hybrid DFT (HSE06) predicts that hexagonal moly disulfide (MoS2) in No. 194 has a high-frequency relative permittivity of 10.0, a refractive index of 3.17, a birefringence δ of 1.619, a reflectance in the transparent region below the gap of 0.270 and an electronic part of the polarisability (αel) of 10.6 Å³ per formula unit. In the lab, MoS2 (P63/mmc) shows an electronic permittivity of 15.2 (single crystal, in the basal plane, oscillator fit to polarized infrared reflectance), a refractive index of 4.7 (hexagonal, at 589 nm, single value for anisotropic crystal) and a size of the birefringence of 1.34 (layered, uniaxial, at 1550 nm, optically negative, spectroscopic ellipsometry).